| formula | space group | case | expt. | functional | remark | result |
|---|---|---|---|---|---|---|
| Mg3Al8 | C2/m | - | - | DFT-r2SCAN | - | Al 3p partial density of states at the Fermi level per eV per Al atom 0.32 |
| tetragonal Sn(110)/orthorhombic Fe3Al2Si4(010) | - | - | - | r²SCAN+rVV10 | - | work of separation (WoS) 2.15 J/m2; minimum atom–atom distance between film and substrate 2.53 Å; contact potential difference Φ(Sn) − Φ(Fe3Al2Si4) 0.460 eV |
| MnGe(BO3)2 | R-3 | - | - | r²SCAN+U | - | bandgap pressure coefficient αP 10.2 meV/GPa; computed change in band gap per unit volumetric strain -1.63 eV; computed hydrostatic deformation potential of the lowest direct gap (dE/d ln V) -1.63 eV; d ln M/d ln V 0.03; bulk modulus −V(∂P/∂V) 159 GPa |
| Sr2Ga | Pnma | - | - | DFT-r2SCAN | - | maximum atomic magnetic moment μ_max 0.11 μB; magnetization 0.00 T; absolute spin polarisation at the Fermi level 0.00 %; energy change from FM to the most stable non-FM ordering -10 meV per magnetic atom |
| LiPdF4 | P21/c | - | - | DFT-r2SCAN | - | Pd–F nearest-neighbor distance 1.94 Å; Li–F nearest-neighbor distance 1.98 Å |
| ScSn2 on AlGaSb2(001) | - | - | - | DFT-r2SCAN | - | interfacial energy -0.04 J/m2 |
| ScNi4Cu | F-43m | - | - | DFT-r2SCAN | metallic, and in good metals electrons carry most of the heat | Pugh ratio (K/G) 1.94; longitudinal sound velocity 5.87 km/s; transverse sound velocity 3.25 km/s; average sound velocity 3.62 km/s; TD 467 K; κL,min 1.3 W/m·K |
| Zn2GeSiP4 | I-4 | (001)-oriented surface, top layer a half-occupied layer of P, then ZnSi and, on the other side, top layer a half-occupied layer of P, then ZnGe | - | DFT-r2SCAN | - | mean surface energy γ 1.13 J/m2; position of filled surface states above the valence band edge 0.16 eV; energy separation of unfilled surface states below the conduction-band bottom 0.50 eV; mean tensile surface stress averaged over in-plane directions 1.2 N/m |
| Sr2ScMoO6 | P21/c | - | - | DFT-HSE06 | - | size of the largest magnetic moment inside any molybdenum atomic sphere 0.51 μB |
| LuBi2O4Br | P4/mmm | - | - | DFT-r2SCAN | - | Fröhlich α (electrons) 1.37; binding energy of the electron polaron 61 meV; conduction-band polaron mass 0.34 m0; effective longitudinal optical phonon frequency 44 meV |
| Ti4AlSb | C2/m | - | - | DFT-r2SCAN | - | unsigned quadrupole coupling constant (QCC) of Sb 143 MHz; Sb NQR frequency ν_NQR (highest line) 40.7 MHz |
| BaMgSi | Pnma | at T = 600 K | - | DFT-r2SCAN | - | frequency at 50% cumulative lattice thermal conductivity 43 cm^-1; frequency at 90% cumulative lattice thermal conductivity 151 cm^-1 |
| Li3Zn2SbO6 | C2/m | aluminum replacing zinc (AlZn), growth conditions giving the lowest defect formation energy | - | r²SCAN with HSE06 band edges | further charges may be stable | E_f(q = +1, EF = E_VBM) -2.31 eV; E_f(q = -1, EF = E_VBM) 6.48 eV |
| SiSe2 (silicon diselenide) | I4/mcm | aluminum replacing silicon (AlSi) | - | r²SCAN+rVV10 with HSE06 band edges | - | number of unpaired spins in charge state 0 1; number of unpaired spins in charge state -1 0.00 |
| Sc3IrO | R-3c | (10-10) surface, 7.0 Å film | - | SG4 | doubtful: it includes the strain energy of another functional's geometry | surface energy γ 1.49 J/m2 |
| Rb2Y2Te3Se | P3m1 | - | - | r²SCAN shifted to the HSE06 gap + spin-orbit coupling | - | refractive index extrapolated to infinite wavelength 2.42; electronic contribution to the dielectric constant 5.86; index of refraction at 589 nm 2.70; long-wavelength birefringence 0.126; birefringence (λ = 589 nm) 0.240; direct absorption onset at α = 1 μm⁻¹ 2.63 eV |
| Fr4CrTe4 | I-42m | - | - | r²SCAN+rVV10 | - | conduction-band effective mass 4.10 m0 |
| Ag2NCl3 | C2/m | - | - | r²SCAN+rVV10 | - | effective electron mass at 11° to the ab-plane normal 2.2 m0; me*[010] 7.0 m0; me* (11° from [100]) 10 m0 |
| Rh6PtCu | C2/m | - | - | DFT-r2SCAN | - | Fermi-level DOS including spin-orbit effects 1.16 per eV per atom; cohesive energy including spin-orbit coupling 5.07 eV atom⁻¹ |
| La2YScBi4 | P2/m | - | - | r²SCAN+rVV10 | - | dip position in the reflection spectrum 530 nm; reflectance R(λ_dip) 41 % |
| TiPd8Ge2 | C2/m | - | - | DFT-r2SCAN | - | unsigned quadrupole coupling constant (QCC) of Ge 28.1 MHz; Ge NQR frequency ν_NQR (highest line) 4.59 MHz |
| a-Si47C9N25H19 (at.%, ρ = 2.020 g/cm³) | - | - | - | r²SCAN+rVV10 | a learned potential made the glass; this method failed its lab check; its conductivities tend to be low | 100 K thermal conductivity by the Allen-Feldman (AF) method 0.303 W/m·K; 150 K thermal conductivity by the Allen-Feldman (AF) method 0.438 W/m·K; 200 K thermal conductivity by the Allen-Feldman (AF) method 0.532 W/m·K; 250 K thermal conductivity by the Allen-Feldman (AF) method 0.597 W/m·K; 400 K thermal conductivity by the Allen-Feldman (AF) method 0.704 W/m·K; 500 K thermal conductivity by the Allen-Feldman (AF) method 0.739 W/m·K |
| C17H22O5S | P1 | - | - | r²SCAN+rVV10 | - | heat of formation -0.26 eV atom⁻¹ |
| Ti2Cr4Si5 | Ibam | - | - | DFT-r2SCAN | - | mean atomic volume 12.7 Å^3/atom |
| Zr8FeNiCo2 | P422 | 1 + 1 superlattice | - | MN12-L | - | electronic DOS in a window of about ±0.4 eV centered on the Fermi energy 1.039 states/eV per atom |
| MnFeOTe | P21/m | - | - | DFT-r2SCAN | - | mean atomic volume 19.0 Å^3/atom |
| RhPt2B | Cm | - | - | DFT-r2SCAN | - | Rh 4d partial density of states at the Fermi level per eV per Rh atom 1.00; Pt 5d partial density of states at the Fermi level per eV per Pt atom 0.57; B 2p partial density of states at the Fermi level per eV per B atom 0.099 |
| double perovskite Sr2TbRuO6 | - | - | volume 13.80 Å³/atom (diffraction) | DFT-r2SCAN | - | mean atomic volume 13.8 Å^3/atom |
| BaCoF6 | R-3m | - | - | DFT-r2SCAN | - | mean atomic volume 14.0 Å^3/atom |
| MgRhPtGa | F-43m | - | - | DFT-r2SCAN | - | Rh 4d partial density of states at the Fermi level per eV per Rh atom 0.91; Pt 5d partial density of states at the Fermi level per eV per Pt atom 0.38; Ga 4s partial density of states at the Fermi level per eV per Ga atom 0.032; Ga 4p partial density of states at the Fermi level per eV per Ga atom 0.39 |
| K2CrMoN4 | P1 | - | - | DFT-r2SCAN | - | net magnetic moment μ 0.00 Bohr magnetons per atom |
| C16H12N2 | P21/c | - | - | r²SCAN+rVV10 | - | m*h,a 2.9 m0 |